Formula	Space group	Case	Method	Remark	Result	lab value
Hf<sub>2</sub>Ru<sub>2</sub>C<sub>3</sub>	C2/m, no. 12	+2.25% uniaxial strain along [001]	DFT (r2SCAN)	-	density of states within about 0.2 eV of the Fermi level 0.508 states/eV per atom; energy relative to the unstrained cell 5.528 meV/atom; uniaxial stress, positive in tension 6.268 GPa	-
WCa<sub>3</sub>O<sub>6</sub>	P2<sub>1</sub>/c, no. 14	-	hybrid DFT (HSE06)	-	calculated least direct gap 4.98 eV; density 5.17 g/cm³; energy above competing phases 21 meV/atom	-
C12H11N3O4	P21	-	r²SCAN+rVV10 shifted to the HSE06 gap	-	refractive index at 589 nm (nearly perpendicular to the bc plane) 1.65; refractive index at 589 nm (along b) 1.97; refractive index at 589 nm (at 4° from c) 2.03	-
CuCo	P-3m1, no. 164	-	DFT (r2SCAN)	-	states at the Fermi level 0.59 per eV per atom	-
FeBa<sub>3</sub>NaO<sub>6</sub>	R-3c, no. 167	-	r²SCAN+U	-	mean spins with what they induce (Fe) 3 μB	-
film of largely disordered NiTi on zirconia	-	-	r²SCAN with HSE06 band edges	a learned potential made the glass; doubtful	hole barrier 4.117 eV	-
Bi2ZnF12	P-1	-	r²SCAN+rVV10	-	energy above hull 0.0 meV/atom; cohesive energy 3.31 eV/atom; density 5.93 g/cm³; formation energy with spin-orbit coupling -2.075 eV/atom	-
Sc<sub>4</sub>As<sub>3</sub>S	Cmmm, no. 65	-	hybrid DFT (HSE06)	doubtful: it includes the strain energy of another functional's geometry	energy of formation -1.74 eV per atom	-
orthorhombic antimony selenide (100) on rhombohedral LaCuO<sub>2</sub>(01-12)	-	-	r²SCAN+rVV10 with HSE06 band edges	-	valence offset (film less substrate) 0.17 eV; conduction offset (film less substrate) -2.31 eV	-
cubic CaF<sub>2</sub>	-	-0.75% uniaxial strain along [111]	DFT (r2SCAN)	-	volume 13.5 Å³ per atom	unstrained CaF2 (Fm-3m): volume = 13.59 Å³/atom (diffraction)
TcTlKF<sub>6</sub>	P-31c, no. 163	-	DFT (r2SCAN)	-	hole mass (in the ab plane) 9.7 m_e	-
AlScN<sub>2</sub>	R3m, no. 160	-3% biaxial strain in the (11-20) plane	DD-PBE0	-	calculated band gap 4.11 eV	-
thortveitite-type Sc<sub>2</sub>Ge<sub>2</sub>O<sub>7</sub>	-	-1.5% biaxial strain in the (100) plane	hybrid DFT (HSE06)	-	lowest optical phonon at the zone centre (negative if imaginary) 45.29 cm⁻¹	-
RhS2	Pa-3	-	DFT (r2SCAN)	-	rms displacement along one axis at 298 K (Rh) 0.074 Å; rms displacement along one axis at 298 K (S) 0.077 Å	-
Cd<sub>6</sub>MgLi	P-6m2, no. 187	-	DFT (r2SCAN)	-	nearest neighbours (Li–Cd) 3.00 Å; nearest neighbours (Mg–Cd) 3.03 Å	-
TlRbCs<sub>2</sub>Cl<sub>4</sub>	P2/m, no. 10	-	r²SCAN+rVV10	-	mean Bader charge (Cs) 0.85 e; mean Bader charge (Rb) 0.85 e; mean Bader charge (Tl) 0.73 e; mean Bader charge (Cl) -0.82 e	-